Computed values

nickel digermanide [Pnnm] | r²SCAN | compression modulus 119 GPa
AgCuZn₅ [P4/mmm] | r²SCAN | small-sphere absorption in water over the 400–700 nm range 16 μm²/μm³ | small-sphere absorption in water over the 700–1350 nm range 1.4 μm²/μm³
(011) AlK₂NaP₂ surface [Ibam], top layer P, then K | r2SCAN+rVV10 | P surface-atom displacement along the outward normal, referenced to the slab center -0.22 Å
Br₂Cl₆OsTl₃ [C2/m] | r2SCAN+rVV10 | magnetization M 0.00 μB per atom
Ni2Pd4AgBi [P4/mmm] | GGA-PBEsol | mean density of states in a window of roughly ±0.4 eV centred on E_F 1.057 states/eV per atom | spin polarization P close to the Fermi level -23.32 % | G_H 45.31 GPa | aggregate Young's modulus Y (VRH) 124.7 GPa | C11 258.2 GPa | C12 91.72 GPa
Ag₃MnSe₄ [I-42m], spins alternating (101) planes | EV93 | maximum site-projected spin moment 2.436 μ_B
Sr2PdAu3Bi4 [P-4m2] | r2SCAN+rVV10 | R(450 nm) 48 % | R(550 nm) 49 % | R(633 nm) 50 % | R(650 nm) 51 %
Pr2O2Te [I4/mmm] | r²SCAN | Pr root mean square displacement (1D RMSD) at 298 K 0.076 Å | O root mean square displacement (1D RMSD) at 298 K 0.083 Å | Te root mean square displacement (1D RMSD) at 298 K 0.104 Å
BaO₆SbSrY [F-43m] | r²SCAN | E_f -2.92 eV atom⁻¹
Ca₂Ge₃NiPd₄ [P-4m2] | r²SCAN | Ca 3d PDOS at E_F (states/eV/Ca atom) 0.34 | Ni 3d PDOS at E_F (states/eV/Ni atom) 1.33 | Pd 4d PDOS at E_F (states/eV/Pd atom) 0.39 | Ge 4s PDOS at E_F (states/eV/Ge atom) 0.056 | Ge 4p PDOS at E_F (states/eV/Ge atom) 0.64
(10-1) Nb₂Se₃ surface [P2₁/m], top layer Se, then Se and Se | r²SCAN | surface energy σ 0.15 J m⁻²
O₄SbTa [Pc] | HSE | calculated minimum direct band gap 3.71 eV | calculated fundamental gap including spin–orbit effects 3.47 eV | calculated smallest same-k valence-to-conduction gap with SOC 3.66 eV; vs expt.: O4SbTa (phase not stated): band gap 3.7 eV (powder); O4SbTa (Pna21): band gap 3.7 eV (powder, diffuse reflectance)